ZrNiSi2 (P4/nmm) by DFT-r2SCAN -> 300 K lattice-scattering resistivity in the basal plane 21.66 uOhm cm, phonon resistivity ρ_ph parallel to c at T = 300 K 39.76 uOhm cm, e-ph coupling constant 0.318, conduction-electron mean free path at 300 K 6.255 nm
Sr2IrZn (R3m) by DFT-r2SCAN -> 300 K lattice-scattering resistivity in the basal plane 21.22 uOhm cm, phonon resistivity ρ_ph parallel to c at T = 300 K 24.18 uOhm cm, e-ph coupling constant 0.350, conduction-electron mean free path at 300 K 9.386 nm
YNbGa (P4/nmm), on the lattice of YNbSi by DFT-r2SCAN -> 300 K lattice-scattering resistivity in the basal plane 19.93 uOhm cm, phonon resistivity ρ_ph parallel to c at T = 300 K 73.65 uOhm cm, e-ph coupling constant 0.329, conduction-electron mean free path at 300 K 7.087 nm
Ga4N3As (P3m1) by DFT-PBEsol -> 300 K lattice-scattering resistivity in the basal plane 40.80 uOhm cm, phonon resistivity ρ_ph parallel to c at T = 300 K 85.33 uOhm cm, e-ph coupling constant 0.379, conduction-electron mean free path at 300 K 10.87 nm
WCu (P4/mmm), on the lattice of WIr by DFT-r2SCAN -> 300 K lattice-scattering resistivity in the basal plane 17.43 uOhm cm, phonon resistivity ρ_ph parallel to c at T = 300 K 28.35 uOhm cm, e-ph coupling constant 0.803, conduction-electron mean free path at 300 K 5.538 nm
Zr2CS MAX phase by DFT-PBEsol -> 300 K lattice-scattering resistivity in the basal plane 11.20 uOhm cm, phonon resistivity ρ_ph parallel to c at T = 300 K 19.83 uOhm cm, e-ph coupling constant 0.139, conduction-electron mean free path at 300 K 23.00 nm; vs experiment: resistivity 176 μΩ cm (211 MAX phase, hexagonal, ceramic, 99.2% dense, 293.15 K, four-probe)
Co2AgAl3 (P4/mmm) by DFT-r2SCAN -> 300 K lattice-scattering resistivity in the basal plane 15.89 uOhm cm, phonon resistivity ρ_ph parallel to c at T = 300 K 10.64 uOhm cm, e-ph coupling constant 0.219, conduction-electron mean free path at 300 K 15.36 nm
Ni3Ga2Zn (P-3m1) by DFT-r2SCAN -> 300 K lattice-scattering resistivity in the basal plane 9.594 uOhm cm, phonon resistivity ρ_ph parallel to c at T = 300 K 9.798 uOhm cm, e-ph coupling constant 0.420, conduction-electron mean free path at 300 K 9.790 nm